compound; space group; system; method; remark; result; experimental value
ZrCuGe; I4/mmm, no. 139; on the lattice of CuTiGe; PBEsol; -; "resistivity from phonons at 300 K (in the basal plane) 9.132 μΩ cm; resistivity from phonons at 300 K (along c) 10.25 μΩ cm; electron-phonon coupling constant λ 0.151; electrons' mean free path at 300 K 18.20 nm"; -
Al2Ga2In3Sb7; R3m, no. 160; -; r2SCAN; without LO-TO splitting; highest zone-center phonon frequency 322 cm-1; -
IrMo2B2 (010); Pnnm, no. 58; B termination above Ir; r2SCAN; -; tensile surface stress averaged over directions 3.3 N/m; -
Ca5Al2Si2N8; Pbcn; at 600 K; r2SCAN; -; "frequency below which heat is carried (50%) 73 cm-1; frequency below which heat is carried (90%) 378 cm-1"; -
Zn2Zr4O (111); Fd-3m, no. 227; -; r2SCAN; -; adsorption energy of whole H2O in r2SCAN -0.86 eV; -
ZrSiAs; P4/nmm, no. 129; -; r2SCAN; -; "field gradient Vzz (As) 7.55 ×10²¹ V/m²; field gradient's asymmetry (As) 0.00; quadrupole coupling size (As) 56.8 MHz; highest NQR line (As) 28.4 MHz"; -
Ga2Ge2O7 (010); C2/m, no. 12; Ga termination above 2 O, from the bulk band edges; r2SCAN; -; surface ionization energy 8.64 eV; -
Y6PS5; C2/m, no. 12; -; r2SCAN; -; "permittivity at 633 nm (ε1) -5.2; permittivity at 633 nm (ε2) 1.4"; -
Ti5Mg4GeO16 (010); Cm, no. 8; -; r2SCAN; -; surface energy 1.21 J/m2; -
NiHf4Si; P4/mcc, no. 124; -; r2SCAN; -; "magnetisation 0.045 T; spin polarisation at Fermi level -9 %"; -
Ga2Se3O9; P63/m, no. 176; at 300 K; r2SCAN; -; "lattice thermal conductivity 5.3 W/(m K); isotopically pure lattice thermal conductivity 5.4 W/(m K); lattice thermal conductivity in 100 nm grains 3.0 W/(m K); lattice thermal diffusivity 3.1 mm²/s; isochoric heat capacity 1.73 MJ/(m³ K); heat capacity weighted anharmonic linewidth percent of frequency 2.1"; -
IrW7; Pm-3, no. 200; -; LAK; -; formation energy 0.04 eV/atom; -
Zr3Co2B2N3; I4/mmm, no. 139; -; r2SCAN; -; "electrons per atom (filled shells, N 2p) 4.1; band centre from the Fermi level (filled shells, N 2p) -5.37 eV"; -
Mn2O4B; P21/c, no. 14; -; r²SCAN+U; -; elastic constant (C46) -4.4 GPa; -
C5H7ON3S·3H2O (111); P-1, no. 2; -; r²SCAN+rVV10; -; surface energy 0.24 J/m2; -
ZnB4N4; P-3m1; -; r²SCAN+rVV10; -; volume 10.2 Å³/atom; -
Ga2ZnAuLa; I-4m2, no. 119; -; PBEsol+SOC; -; density of states within about 0.2 eV of the Fermi level 0.382 states/eV per atom; -
SrCaRhZn; R3m; -; r²SCAN+rVV10; -; states at the Fermi level 0.75 per eV per atom; -
Zn6CdS7; R3m, no. 160; I replacing S (site 4 of 7), 1 in 21; r2SCAN; -; "lattice constant a 3.893 Å; lattice constant c 67.31 Å; mean distance from the doped site to its 4 nearest neighbours 2.791 Å; change in volume per atom 3.509 %"; -
Fm-3m ZrB12(100) on Pna21 MgSiN2(010), fit 2; -; -; r²SCAN+rVV10; -; "shortest distance across 1.47 Å; interface dipole 1.32 eV"; -
TaZr7; Fm-3m, no. 225; -; r2SCAN; -; field gradient Vzz (Ta) 0.00 ×10²¹ V/m²; -
MgTiPt2Bi2; I-42d; -; r2SCAN; -; "electrons per atom (filled shells, Ti 3d) 2.8; band centre from the Fermi level (filled shells, Ti 3d) -2.10 eV; electrons per atom (filled shells, Pt 5d) 9.1; band centre from the Fermi level (filled shells, Pt 5d) -3.98 eV; electrons per atom (filled shells, Bi 6s) 1.8; band centre from the Fermi level (filled shells, Bi 6s) -11.67 eV"; -
Sn3GaSc2 (101); I41/amd, no. 141; 8.2 Å film; LDA; -; work function 3.95 eV; -
LaCaNaBr6; P3, no. 143; -1.5% biaxial strain in the (11-20) plane; PET-OMat-S (machine-learned potential); -; "energy relative to the unstrained cell 1.764 meV/atom; mean in-plane stress, positive in tension -0.652 GPa"; -
La2Pt3CuSi4; P-4m2; -; r2SCAN; -; "interband ε2 (3 eV) 10; interband ε2 (5 eV) 8.1"; -
Li9NS3; Pm-3m; at 300 K; r2SCAN; -; "frequency below which heat is carried (50%) 96 cm-1; frequency below which heat is carried (90%) 273 cm-1"; -
V2Mg4CuO10; C2, no. 5; -; r²SCANh; -; theoretical band gap 1.68 eV; -
zinc-blende ZnS; F-43m; Ge on S's site; HSE06; -; "zero phonon line (hole capture at charge -1) 1.99 eV; relaxation energy (hole capture at charge -1) 0.48 eV; mean phonon energy (hole capture at charge -1) 24 meV; lower bound on the Huang Rhys factor (hole capture at charge -1) 20.0; classical barrier to nonradiative capture (hole capture at charge -1) 1.17 eV; emission peak if radiative (hole capture at charge -1) 1.51 eV"; -
Al2O3; R3m, no. 160; -1.5% biaxial strain in the (0001) plane; r2SCAN; without LO-TO splitting; highest zone-center phonon frequency 940 cm-1; unstrained Al2O3 (corundum, R-3c): highest zone-centre phonon = 751 cm⁻¹ (ceramic, Raman backscattering)
KSb4F13; I4/m, no. 87; -; r²SCAN+rVV10; -; "field gradient Vzz (K) -1.05 ×10²¹ V/m²; field gradient's asymmetry (K) 0.00; quadrupole coupling size (K) 1.53 MHz; highest NQR line (K) 0.763 MHz; field gradient Vzz (Sb) -37.2 ×10²¹ V/m²; field gradient's asymmetry (Sb) 0.14"; -
Mn2CoRh9; P4/mmm; -; r2SCAN; -; "elastic constant (C11) 329 GPa; elastic constant (C12) 176 GPa; elastic constant (C13) 172 GPa; elastic constant (C33) 337 GPa; elastic constant (C44) 158 GPa; elastic constant (C66) 166 GPa"; -
GaFeMgO4; Imma, no. 74; -; r²SCAN+U; -; mean electron effective mass 2.60 m_e; -